BaH2TeO2F4 [Pmn21] / r2SCAN / r2SCAN-calculated gap in the absence of spin-orbit effects 5.45 eV [expt.: optical gap = 5.9 eV]
cadmium zinc aluminum sulfide CdZn3Al8S16 [R3m] / r2SCAN / r2SCAN-calculated gap in the absence of spin-orbit effects 2.92 eV
strontium indium phosphide Sr3In2P4 [Pnnm] / r2SCAN / r2SCAN-calculated gap in the absence of spin-orbit effects 1.01 eV
Ca5P3H [P63/mcm] / r2SCAN / r2SCAN-calculated gap in the absence of spin-orbit effects 0.99 eV